DFT results

KBC [P63/mmc] by PBEsol -> lowest optical phonon at the zone centre (negative if imaginary) 103.8 cm⁻¹
La5Ir2Zn5 [C2/m, No. 12] by r2SCAN -> electrons per atom (filled shells, La 5d) 2.5, band centre from the Fermi level (filled shells, La 5d) -1.99 eV, electrons per atom (filled shells, La 4f) 0.2, band centre from the Fermi level (filled shells, La 4f) -1.60 eV, electrons per atom (filled shells, Ir 5d) 8.2, band centre from the Fermi level (filled shells, Ir 5d) -2.53 eV
wülfingite (Zn(OH)2), at a temperature of 300 K by r2SCAN -> cubic forces at classical thermal displacements percent of harmonic 23, four phonon percent of heat carrying phonons scattering 14, tunnelling percent of conductivity 4
PdVF6 [P-1, No. 2], at a temperature of 600 K by r2SCAN+U -> frequency below which heat is carried (50%) 47 cm-1, frequency below which heat is carried (90%) 143 cm-1
MnSn2 [Fddd, No. 70] by r2SCAN -> bulk modulus 54 GPa
CuInSeS [R3m, No. 160], at a temperature of 300 K by r2SCAN -> cubic forces at classical thermal displacements percent of harmonic 24, four phonon percent of heat carrying phonons scattering 21, tunnelling percent of conductivity 1
YScZn6 [P4/mmm] by r2SCAN -> permittivity at 633 nm (ε1) 7.2, permittivity at 633 nm (ε2) 21
Au14SnAs [Amm2, No. 38] by r2SCAN -> field gradient Vzz (Sn) -2.09 ×10²¹ V/m², field gradient's asymmetry (Sn) 0.59, field gradient Vzz (As) -5.25 ×10²¹ V/m², field gradient's asymmetry (As) 0.16, quadrupole coupling size (As) 39.5 MHz, highest NQR line (As) 19.8 MHz
LiAuH2 [R-3m], -1.5% uniaxial strain along [0001] by PBEsol on HSE06 bands+SOC -> electron mobility at 300 K (mean over directions) 1424 cm²/(V s), electron mobility at 300 K (along the stress) 400.5 cm²/(V s), electron mobility at 300 K (across the stress, on average) 1935 cm²/(V s)
MoAl [P4/nmm, No. 129] by PBEsol+DMFT -> largest lasting moment of a d shell in the paramagnet 0.070 μB, largest instantaneous moment of a d shell 1.739 μB, mass enhancement of the quasiparticles 1.082
ordered Sb2Se1.5S1.5 [P2_1/m, No. 11] by r2SCAN+rVV10 -> mean on site force constant (Sb) 106 N/m, mean on site force constant (Se) 96 N/m, mean on site force constant (S) 91 N/m
La3Si2O8Cl [C2/c] by r2SCAN -> volume 15 Å³/atom; vs lab value: volume 14.80 Å³/atom (diffraction)
KNa2Sb [Fm-3m, No. 225], 121Sb Mössbauer effect by r2SCAN+rVV10 -> isomer shift against InSb (Sb) 1.41 mm/s, quadrupole coupling (Sb) 0.00 mm/s
Ge4SPoTe2 [Fmm2, No. 42], (001) biaxial strain, ε∥ = +2.4%, ε⊥ = 0 by MN15 -> computed smallest direct gap 2.023 eV
LaCo2SnSi [I4mm] by r2SCAN+rVV10 -> density of states within about 0.2 eV of the Fermi level 0.600 states/eV per atom
Mg6AgGa2 [P-62m, No. 189] by SevenNet-l3i5 (machine-learned potential) (remark: without LO-TO splitting) -> highest zone-center phonon frequency 231 cm-1
ZnGaTe2I [C222_1, No. 20] by r2SCAN+rVV10 -> density 5.45 g/cm³, energy above competing phases 2 meV/atom, cohesive energy 2.75 eV/atom
AuAgCuZn [F-43m, No. 216] by r2SCAN -> electron-phonon coupling constant λ 0.372, electrons' mean free path at 300 K 14.89 nm
TaFe2As3 [Pnma, No. 62] by r2SCAN+rVV10 -> volume 16 Å³/atom
HfAuCu [P4/nmm, No. 129] by HSE06 -> density of states within about 0.2 eV of the Fermi level 0.297 states/eV per atom
Zn4P6N12S [I-43m, No. 217], substitutional As on the S site by HSE06 -> transition level above valence band (+2/+1) 0.11 eV, transition level below conduction band (+2/+1) 5.71 eV, transition level above valence band (+1/0) 0.83 eV, transition level below conduction band (+1/0) 5.00 eV, transition level above valence band (0/-1) 1.65 eV, transition level below conduction band (0/-1) 4.17 eV
glassy Ge0.61Pb0.39O1.61 by r2SCAN with HSE06's shift (remark: a learned potential made the glass) -> computed Tauc gap 3.901 eV, refractive index at 633 nm 1.936
CoNi2 [Immm], (001) surface, 14.7 Å film by HSE06 -> computed band gap 0.0 eV
Ti2Pt2S3Se5 [Pm, No. 6], +2.25% uniaxial deformation along [001] by r2SCAN+D3(BJ) -> lowest optical phonon at the zone centre (negative if imaginary) -66.16 cm⁻¹
W3GaC2 [P6_3/mmc, No. 194] by HSE06 -> lowest optical phonon at the zone centre (negative if imaginary) 36.77 cm⁻¹
MgB4(101) slab [Pnma, No. 62], outermost layer 2 B, subsurface B by r2SCAN -> work function 4.2 eV
ScHfBi [I4/mmm, No. 139] by r2SCAN -> shear modulus 37.0 GPa, Young's modulus 97.0 GPa, Poisson ratio 0.31, density 10 g/cm³, hydrostatic bulk modulus 84.3 GPa, universal anisotropy index 0.62
HfNbGa6 [P4/mmm, No. 123] by r2SCAN -> elastic constant (C11) 239 GPa, elastic constant (C12) 99.7 GPa, elastic constant (C13) 52.2 GPa, elastic constant (C33) 242 GPa, elastic constant (C44) 90.2 GPa, elastic constant (C66) 131 GPa
Ta2Ti2Ir3Rh [Fmmm, No. 69], in the Ta2Mn2Ir3Rh lattice by PBEsol (remark: doubtful: it relaxed to a cell whose proportions differ from the given one's by over 8%; without LO-TO splitting) -> highest zone-center phonon frequency 315 cm-1
Ba4Zr3O10 [I4/mmm] by r2SCAN (remark: doubtful) -> hole mass (harmonic mean over directions) 1.487 m_e
KLi3Mn4F12 [Im-3, No. 204] by HSE06 -> sizes of the largest moments within atomic spheres (Mn) 4.27 μB
HfZrTaS6, 2D sheet by r2SCAN+rVV10 -> work function 5.2 eV